Computed values

DFT-PBEsol predicts that Sn2Cu [No. 225] has a volume of 22 Å³ per atom.
In the lab, SnPdZr (F-43m) shows a volume of 21.05 Å³/atom (diffraction). DFT-PBEsol predicts that SnPdZr [No. 62] has a volume of 19 Å³ per atom.